DFT results

crystal; space group; case; method; result; experiment
Hf4SiAs; P4/mcc; -; DFT (r2SCAN); N(EF) 0.33 per eV per atom; -
Sc5As4S; Immm; -; DFT (r2SCAN); ΔEf -1.72 eV/atom; -
C14H16Ag2N6O8; P-1; at 4 GPa; rVV10; atomic volume 8.6 A^3/atom; C14H16Ag2N6O8 (P-1) at ambient pressure: volume = 10.18 Å³/atom (153 K, diffraction)
Nb2TaTi4; P-1; -; DFT (r2SCAN); "ε2^inter(3 eV) 17; ε2^inter(5 eV) 11"; -